First-principles data

With r2SCAN on a learned potential's paths, we obtain for Sr vacancy diffusion in Ta4Sr5O15 in P-3c1 (ion charge: 2, path: the easiest) an activation barrier for hopping of 0.67 eV. Calculations on ordered Hf0.5Zr0.5Si2 in Amm2 with r²SCAN (remark: metallic, and in good metals electrons carry most of the heat) yield a B/G ratio of 1.31, a v_l of 6.47 km/s, a v_t of 3.98 km/s, a Debye velocity of 4.39 km/s, a Debye temp. of 514 K and a minimum lattice thermal conductivity κ_min of 1.2 W m-1 K-1. With r2SCAN+U, we obtain for LiMo3O16P3 in P-1 a second-order elastic constant C11 of 218 GPa, a second-order elastic constant C12 of 15.3 GPa, a second-order elastic constant C13 of 22.5 GPa, a second-order elastic constant C22 of 86.5 GPa, a second-order elastic constant C23 of 38.3 GPa and a second-order elastic constant C33 of 102 GPa. Calculations on Cu2SiS3 in Fdd2 (at 300 kelvin) with r²SCAN yield a 50% quantile of the κ_L-weighted phonon frequency distribution of 35 cm^-1 and a 90% quantile of the κ_L-weighted phonon frequency distribution of 59 cm^-1. With r²SCAN, we obtain for Mg2Pd8Bi in C2/m a real part of the dielectric function at 633 nm of -7.8 and an imaginary part of the dielectric function at 633 nm of 19. Calculations on PtRhLaP in P4/nmm with r²SCAN yield a N(E_F) including spin-orbit coupling of 0.57 per eV per atom and an atomization energy per atom with SOC of 5.54 eV atom⁻¹. Calculations on Fe2HgS2 in I4/mmm with r2SCAN+rVV10 yield a splitting between the top valence band and the next same-spin band of 0.51 eV. Calculations on a H interstitial defect (H_i) in Sr3BN3 in P4/mmm (Δμ at the growth limit of lowest defect ΔH_f) with r2SCAN with HSE06 band edges yield a formation energy in the +1 charge state with the Fermi level at the valence band maximum of -0.62 eV, a formation energy in the 0 charge state with the Fermi level at the valence band maximum of 0.70 eV and a formation energy in the -1 charge state with the Fermi level at the valence band maximum of 2.20 eV. With r²SCAN, we obtain for Zr2MoPt in P4/mmm a reflectivity for light of wavelength 450 nm of 61 %, a reflectivity for light of wavelength 550 nm of 58 %, a reflectivity for light of wavelength 633 nm of 56 % and a reflectivity for light of wavelength 650 nm of 56 %. With r²SCAN, we obtain for SnY6As3S2 in C2/m a second-order elastic constant C44 of 77.0 GPa, a second-order elastic constant C55 of 46.1 GPa, a second-order elastic constant C66 of 41.0 GPa, a second-order elastic constant C15 of 17.9 GPa, a second-order elastic constant C25 of -9.2 GPa and a second-order elastic constant C35 of -6.0 GPa. Calculations on substitutional Ti on the Al site (Ti_Al) in Al2Ba2O5 in Imma (at (0, 0, 0) on Wyckoff site 4a, growth optimized to form this defect) with r2SCAN with HSE06 band edges (remark: The perfect crystal gains by a distortion that a defect or a carrier set off in another calculation, so it is probably unstable at 0 K, and these numbers are for the undistorted form; Its formation energy is below zero at every Fermi level, so either the crystal takes up this defect in bulk, or a competing phase that would limit it isn't listed) yield a formation energy in the +1 charge state with the Fermi level at the valence band maximum of -3.97 eV and a formation energy in the -1 charge state with the Fermi level at the valence band maximum of 3.41 eV. With r²SCAN, we obtain for Mo3BaSe3 in P63/m an rms vibrational amplitude of barium along a single axis at T = 298 K of 0.109 Å, an rms vibrational amplitude of molybdenum along a single axis at T = 298 K of 0.069 Å and an rms vibrational amplitude of selenium along a single axis at T = 298 K of 0.089 Å. Calculations on magnesium telluride in F-43m (under biaxial strain of +0.8% in the (001) plane) with PBEsol yield an average volume per atom of 34 Å^3/atom. Experimentally, unstrained MgTe (P63mc) has a volume of 33.00 Å³/atom (diffraction). With PBEsol+DMFT, we obtain for Ge substituting for Ga in Rh3NiGa2 in P4/mmm (1 in 8) a largest persistent d-electron local moment in the paramagnet of 0.697 μB and a maximum short-time (τ = 0) d-shell moment of 1.191 μB. With r2SCAN+U, we obtain for Cu2Ba2Te4O11Br2 in P-1 a n(Te 5p) per atom summed over filled states of 1.9, a DOS-weighted average of E − E_VBM over occupied Te 5p states of -4.76 eV, a n(Br 4p) per atom summed over filled states of 5.7, a DOS-weighted average of E − E_VBM over occupied Br 4p states of -1.19 eV, a n(O 2p) per atom summed over filled states of 5.1 and a DOS-weighted average of E − E_VBM over occupied O 2p states of -3.24 eV. With HSE06, we obtain for SnSe3 in P4/mmm (remark: doubtful) a lowest ω_opt(Γ) (< 0 if imaginary) of 52.47 cm^-1. Calculations on Pd2VNb in P4/mmm with r²SCAN yield a magnitude of the V quadrupole coupling constant of 0.310 MHz, a maximum vanadium nuclear quadrupole resonance (NQR) frequency of 0.066 MHz, a V_zz(Pd) of 1.23 ×10²¹ V/m², an EFG asymmetry parameter η at the Pd site of 0.23, a magnitude of the Pd quadrupole coupling constant of 19.6 MHz and a maximum palladium nuclear quadrupole resonance (NQR) frequency of 5.82 MHz. With MACE-MPA-0 (machine-learned potential), we obtain for Hf2PtNiGe2 in R3m a bulk modulus B of 160 GPa. With r²SCAN, we obtain for Ga8Mn4Sc in I4/mmm a n(Ga 4p) per atom summed over filled states of 2.3 and a DOS-weighted average of E − E_F over occupied Ga 4p states of -3.90 eV. With r2SCAN+U, we obtain for MnZnMg2O4 in I-42m (at 600 kelvin) a median phonon MFP for thermal transport of 32 nm, a median group velocity of heat-carrying phonons of 3.8 km/s and a median τ of heat-carrying phonons of 8.6 ps. Calculations on dititanium nitride in Pnnm (lattice fixed to that of Hf2N) with PBEsol yield a lowest ω_opt(Γ) (< 0 if imaginary) of 96.63 cm^-1. With Boltzmann equation in PET-MAD, on a structure that the potential relaxed and DFT didn't, with Ca's mass set to 173, we obtain for CaTl2Te2 in R-3m (temperature: 300, mass of: Ca, mass: 173.0) an off-diagonal share of the phonon thermal conductivity at room temperature (BTE, machine-learned force field, mass of one atomic species changed) of 8.00 %, a 4ph share of the total scattering rate of heat-carrying phonons at room temperature (phonon BTE with an ML potential, mass substitution on one element) of 16.0 %, a phonon MFP at 50% κ_L accumulation at room temperature from the MLIP-based BTE with the atomic mass of one element modified of 9.1 nm, a lattice thermal conductivity along the a axis at room temperature from the Boltzmann transport equation using a machine learning interatomic potential, with the mass of one element altered of 1.18 W m-1 K-1, a κ_L along b at room temperature (BTE, MLIP, one element's mass modified) of 1.18 W m-1 K-1 and a c-axis lattice thermal conductivity κ_l at room temperature from Boltzmann transport with a machine-learning force field (MLFF) and a modified mass for one atomic species of 0.63 W m-1 K-1. Calculations on the AlCuRhSc (110) surface in F-43m (d_slab = 8.7 Å) with HISS yield an E_vac − E_F of 4.0 eV. Calculations on CsNdTe2 in R-3m with r2SCAN+SOC yield an intrinsic carrier conc. (T = 600 K) of 3.2e+14 cm⁻³ and an intrinsic carrier conc. (T = 900 K) of 3.8e+16 cm⁻³. Calculations on Sc6SbSe3 in P21/m with r²SCAN yield an ω_p of 1.64 eV, a √⟨v_F²⟩ of 1.96 ×10⁵ m/s, a λ × ρ_0 of 38.9 ×10⁻¹⁶ Ω m², a minimum plasma frequency of 1.33 eV, a plasma frequency along the direction where it is highest of 2.04 eV and a ρλ product along the best axis of 27.5 ×10⁻¹⁶ Ω m². With SevenNet-0+D3(BJ) (machine-learned potential), we obtain for PdSe2Br6 in P-1 (remark: doubtful: it relaxed to a cell whose proportions differ from the given one's by over 8%) an average volume per atom of 30 Å^3/atom. With r²SCAN, we obtain for CdMg2IO6 in R3 an effective hole mass parallel to the ab plane of 6.1 m_0 and a hole effective mass along [001] of 36 m_0. With r2SCAN shifted to the HSE06 gap, we obtain for CsMoO6P in Fddd a refractive index n_a at 589 nm of 1.86, a refractive index along the b axis at 589 nm of 1.86 and an index of refraction along c at a wavelength of 589 nm of 1.94. Calculations on LaSc2Ga6 in P6/mmm with r²SCAN yield an average volume per atom of 20 Å^3/atom. With r²SCAN, we obtain for Ho2Cu(SO4)2(TeO3)2 in P-1 (at 600 K) a phononic part of the thermal conductivity for heat flow along the crystallographic a axis of 1.6 W m-1 K-1, a κ_L along b of 1.1 W m-1 K-1 and a κ_L,c of 1.1 W m-1 K-1. With r²SCAN, we obtain for La2O5Se in Pc a dimensionless Fröhlich coupling strength for electrons of 7.56 and an average LO phonon energy of 46 meV. Calculations on CsSc4SbS4 in P-6m2 (spin-orbit: if heavy) with Ziman's formula (on r2SCAN's electron-phonon coupling, with PBEsol's spin-orbit correction) yield a d ln ρ_e-ph/dT at room temperature (r2SCAN, SOC-corrected where applicable) of 0.376 % per K.